Calculated properties

## VFeCo2 (space group R-3m)
r2SCAN results
site moments (Fe): 2.49 μB
site moments (Co): 1.28 μB

## NbZn7 (space group Fm-3m)
r2SCAN results
wavelength (dip in reflectance): 570 nm
reflectance (dip in reflectance): 44 %

## Ba4CuSb3O12 (space group Im-3m)
r2SCAN results
plasma frequency: 1.00 eV
rms Fermi velocity: 2.03 ×10⁵ m/s
resistivity times mean free path: 157 ×10⁻¹⁶ Ω m²
spin polarisation of current: 36 %

## YBi(BO3)2 (space group R-3), electron transport
r2SCAN + spin-orbit coupling results
Seebeck coefficient at 900 K (doping 1e+18 per cm³): -785 μV/K
Seebeck coefficient at 900 K (doping 1e+19 per cm³): -587 μV/K
Seebeck coefficient at 900 K (doping 1e+20 per cm³): -389 μV/K
Seebeck coefficient at 900 K (doping 1e+21 per cm³): -191 μV/K

## BaCa2Zn2 (space group P21/m)
r2SCAN results
field gradient Vzz (Ba): -3.41 ×10²¹ V/m²
field gradient's asymmetry (Ba): 0.19
quadrupole coupling size (Ba): 19.4 MHz
highest NQR line (Ba): 9.77 MHz

## In2TeSe2 (space group R-3m)
r2SCAN results
density: 6.05 g/cm³
energy above competing phases: 79 meV/atom
cohesive energy: 2.96 eV/atom
states at Fermi level: 0.16 per eV per atom

## NbMoMn3P5 (space group P21/m)
r2SCAN+rVV10 results
density: 5.84 g/cm³
energy above competing phases: 13 meV/atom
cohesive energy: 4.80 eV/atom
states at Fermi level: 0.46 per eV per atom

## GaAl5P4As2 (space group Cm), -2% biaxial strain in the (001) plane
r2SCAN results
hole mass (harmonic mean over directions): 0.391 m_e
energy relative to the unstrained cell: 8.728 meV/atom
mean in-plane stress, positive in tension: -3.353 GPa

## TiTaS2Se2 (space group C2/m)
rev-vdW-DF2 results
density of states within about 0.2 eV of the Fermi level: 0.443 states/eV per atom

## Pd15Sn4Sb (space group P4/mmm)
r2SCAN results
permittivity at 633 nm (ε1): -10
permittivity at 633 nm (ε2): 35

## Cu4Ge3SiO12 (space group Pmm2)
r2SCAN+U+rVV10 results
net magnetic moment: 0.00 μB/atom

## Sc6Ni2Cd (space group Immm)
r2SCAN, from the optical spectrum results
plasma energy of the free electrons: 1.50 eV

## Ba5ZnAl5 (space group P-6m2)
r2SCAN results
elastic constant (C11): 54.4 GPa
elastic constant (C12): 12.6 GPa
elastic constant (C13): 14.1 GPa
elastic constant (C33): 53.4 GPa
elastic constant (C44): 14.0 GPa

## Ba4TeSeI2 (space group P2/m)
r2SCAN+rVV10 results
width of hyperbolic range: 0.00 eV
mean interband ε2 from 800 to 2500 nm: 2.8

## LaCeS2F2 (space group P4mm)
r2SCAN results
magnetisation: 0.10 T

## KAu(IO3)4 (space group C2), vacant O site (VO), 4c (0.03, 0.43, 0.2)
DD-RSH-CAM results
remark: further charges may be stable
transition level above valence band (+2/0): 2.55 eV
transition level below conduction band (+2/0): 2.51 eV

## Mn5FeRh6 (space group Immm)
r2SCAN results
field gradient Vzz (Fe): -0.94 ×10²¹ V/m²
field gradient's asymmetry (Fe): 0.57

## GeCu2O4 (space group C2/c), Au substituting for Cu, 1 in 8
HSE06 results
remark: doubtful: a hybrid seldom loses a moment, so this one has probably kept a false state from its start
calculated widest gap near the Fermi level: 1.577 eV
calculated gap between filled and empty levels: 1.421 eV
net spin moment of the cell: 0.000 μB
largest spin moment on one atom: 0.760 μB

## Ba2Au3Sn (space group Pmm2)
r2SCAN results
colour CIELAB (L*): 71
colour CIELAB (a*): 5
colour CIELAB (b*): -5
colour CIELAB (C*): 7

## Ba2Ag2HfSe5 (space group C2/m), electrons
r2SCAN + spin-orbit coupling results
remark: The undoped crystal's own electrons and holes change the coefficient by 10 μV/K or more up to 10¹⁸ per cm³ at 600 K and up to 10¹⁹ at 900 K, and the second set's often at heavier doping and lower temperature too. Those values hang on the gap, and on giving electrons and holes the same relaxation time. r2SCAN usually makes a gap too narrow. HSE06 gives these bands a gap of 0.85 eV
Seebeck coefficient at 600 K (doping 1e+18 per cm³): -349 μV/K
Seebeck coefficient at 600 K (doping 1e+19 per cm³): -348 μV/K
Seebeck coefficient at 600 K (doping 1e+20 per cm³): -167 μV/K
Seebeck coefficient at 600 K (doping 1e+21 per cm³): -32 μV/K

## Sr9Bi3N2 (space group P-3m1)
r2SCAN+rVV10 results
interband ε2 (3 eV): 11
interband ε2 (5 eV): 6.7

## I41/amd YSi2 (001)/I41/a BaAu2O4 (110) stack
r2SCAN+rVV10 results
remark: this method failed a lab check: work of separation
work of separation: 4.53 J/m²

## sodium diselenide (Na2Se2) (space group P63/mmc)
r2SCAN+rVV10 results
bulk modulus: 26 GPa

## WCo7 (space group Fm-3m), -1% biaxial strain in the (001) plane
EAM (force field) results
energy relative to the unstrained cell: 0.588 meV/atom
mean in-plane stress, positive in tension: -0.880 GPa

## Pnma CaSnO3 (001)/Pnma YScO3 (001) stack
r2SCAN+rVV10 results
work of separation: 3.43 J/m²
shortest distance across: 2.06 Å
interface dipole: 0.15 eV

## Y2Si2O7 glass
r2SCAN+rVV10 results
remark: a learned potential made the glass; this method failed its lab check; its conductivities tend to be low
Allen-Feldman thermal conductivity at 300 K: 0.749 W/(m K)
thermal diffusivity at 300 K: 0.348 mm²/s

## K2CuP (space group Cmcm), holes
HSE06 + spin-orbit coupling results
Seebeck coefficient at 900 K (doping 1e+18 per cm³): 787 μV/K
Seebeck coefficient at 900 K (doping 1e+19 per cm³): 589 μV/K
Seebeck coefficient at 900 K (doping 1e+20 per cm³): 392 μV/K
Seebeck coefficient at 900 K (doping 1e+21 per cm³): 204 μV/K

## Ba4PtAu (space group C2/m)
PBEsol results
density of states within about 0.2 eV of the Fermi level: 0.690 states/eV per atom
shear modulus (Hill average): 6.64 GPa
Young's modulus (Hill average): 17.21 GPa
Poisson's ratio (Hill average): 0.296
longitudinal speed of sound in a polycrystal: 1.988 km/s
transverse speed of sound in a polycrystal: 1.070 km/s

## CoTeO4 (space group P21/c)
HSE06 results
calculated band gap: 2.01 eV
experimental value: band gap 2.42 eV (dirutile-type monoclinic, optical absorption spectroscopy)

## interface of Ge1−xSnx (x = 0.03125) with Si1−xGex (x = 0.875), pseudomorphic on Ge(001)
HSE06 + spin-orbit coupling results
electron barrier from the first layer into the second: 0.051 eV
hole barrier from the first layer into the second: 0.147 eV
calculated first layer's gap: 0.614 eV
calculated second layer's gap: 0.811 eV

## CdGaSbS (space group R3m)
r2SCAN+rVV10 results
elastic constant (C11): 99.9 GPa
elastic constant (C12): 38.4 GPa
elastic constant (C13): 33.7 GPa
elastic constant (C33): 110 GPa
elastic constant (C44): 20.5 GPa
elastic constant (C14): -8.3 GPa

## 2H-molybdenum disulphide (space group P63/mmc), Mo-site Bi (BiMo)
r2SCAN+rVV10 with HSE06 band edges results
unpaired electrons (charge 0): 1
unpaired electrons (charge -2): 1